Simulation summary

Compound  Space group  Case  measured  Method  Cell volume per atom [Å^3/atom]
CInTiV  P-3m1, no. 164  -  -  r2SCAN meta-GGA  14.2
Ga2H8LiRb  R-3, no. 148  -  -  r2SCAN meta-GGA  13.8
FeGe2O6Zn  C2/c, no. 15  -  -  r2SCAN+U  11.3
Br5ClKMgSb  P1, no. 1  -  -  OFR2  32.2
Al2InP3  Cc, no. 9  -  -  r2SCAN meta-GGA  22.0
Ir5La8Ru  I-4, no. 82  -  -  r2SCAN meta-GGA  25.8
Br2I4NbRb2  C2/m, no. 12  -  -  r2SCAN+rVV10  37.6
VMoCrMn  F-43m  -  -  r2SCAN meta-GGA  13.1
BGe2La2Ru2  C2/m, no. 12  -  -  r2SCAN meta-GGA  20.1
Cu4La  I-4m2, no. 119  -  volume 16.92 Å³/atom (diffraction)  r2SCAN meta-GGA  16.6
AuCu2Ge  Pmma, no. 51  -  -  r2SCAN meta-GGA  15.8
Cr3Na3S8Ta  C2/m, no. 12  -  -  r2SCAN meta-GGA  18.9
Cl2F6Rb3W  P-3m1, no. 164  -  -  r2SCAN+U  22.3
Ge7Ru2Sr3  Cmmm, no. 65  -  -  r2SCAN meta-GGA  21.6
B-V2O5  C2/c  +3% biaxial strain in the (010) plane  unstrained V2O5 (Pmmn): volume 12.80 Å³/atom (292 K, diffraction)  r2SCAN meta-GGA  10.6
Au2CaY  Amm2, no. 38  -  -  r2SCAN meta-GGA  24.2